DFT results

[r²SCAN+rVV10] monoclinic Nb₂O₄(SeO₃) (Cc), NM calculation: formation energy per atom = -2.2 eV atom⁻¹
[r²SCAN] Pt6AuZn (P4/mmm): formation energy per atom = -0.2 eV atom⁻¹
[r²SCAN+U] monoclinic LiVF₄ (P2/c): formation energy per atom = -3.2 eV atom⁻¹
[PBEsol] Ni2Al3In (Pn-3m): formation energy per atom = -0.3 eV atom⁻¹
[r²SCAN+rVV10] monoclinic Ag₂Hg₂GeO₅ (C2): formation energy per atom = -0.8 eV atom⁻¹
[r²SCAN+rVV10] orthorhombic K₂MgHgCdTe₄ (I222): formation energy per atom = -0.8 eV atom⁻¹
[r²SCAN] trigonal Li₆Zn₃N₄ (P-3m1): formation energy per atom = -0.4 eV atom⁻¹
[LDA] monoclinic Bi₂SnGeSb₂Te₈ (Pm) (remark: doubtful: it includes the strain energy of another functional's geometry): formation energy per atom = -0.2 eV atom⁻¹
[r²SCAN] cubic GaMo₄S₈: formation energy per atom = -0.9 eV atom⁻¹
[r²SCAN+rVV10] orthorhombic RbZr₂OTe₂ (Amm2): formation energy per atom = -1.7 eV atom⁻¹
[LAK] szomolnokite (FeSO4·H2O) (C2/c): formation energy per atom = -1.4 eV atom⁻¹ [experiment: formation enthalpy = -1243 kJ/mol for FeH2SO5, or -1.432 eV/atom (298.15 K, compiled experimental value)]
[r²SCAN] monoclinic Na₄ZnPd₃O₈ (C2/m): formation energy per atom = -1.2 eV atom⁻¹
[PET-OMat-S (machine-learned potential)] tetragonal NbGa (I4₁/amd): formation energy per atom = -0.3 eV atom⁻¹
[r²SCAN] Eu2HoTaO6 (P21/c): formation energy per atom = -3.5 eV atom⁻¹
[r²SCAN+rVV10] tetragonal RbEuBr₃ (I4/mcm): formation energy per atom = -2.2 eV atom⁻¹
[r²SCAN+rVV10] orthorhombic Cs₂SiP₂ (Ibam): formation energy per atom = -0.6 eV atom⁻¹
[vdW-DF-C09] Hf2Fe2Zn (Immm) (remark: doubtful: it includes the strain energy of another functional's geometry): formation energy per atom = -0.3 eV atom⁻¹
[PBEsol] tetragonal Cr₃Rh₄ (I4/mmm): formation energy per atom = 0.0 eV atom⁻¹
[r²SCAN] tetragonal AgHg₂AlS₄ (I-42m): formation energy per atom = -0.6 eV atom⁻¹
[MS-B86bl] chalcopyrite CuTlSe₂ (remark: doubtful: it includes the strain energy of another functional's geometry): formation energy per atom = -0.2 eV atom⁻¹ [experiment: formation enthalpy = -97.91 kJ/mol (298 K, EMF)]
[PBEsol] AlB2-type MnB₂ (P6/mmm): formation energy per atom = -0.3 eV atom⁻¹ [experiment: formation enthalpy = -94.2 kJ/mol, or -0.325 eV/atom (298 K)]
[r²SCAN] orthorhombic MgPdGa₄ (Cmcm): formation energy per atom = -0.3 eV atom⁻¹
[r²SCAN+rVV10] monoclinic Tl₂PdI₄Br₂ (C2/m): formation energy per atom = -0.5 eV atom⁻¹
[r²SCAN] tetragonal CrPd₃Pt₁₂ (P4/mmm): formation energy per atom = -0.1 eV atom⁻¹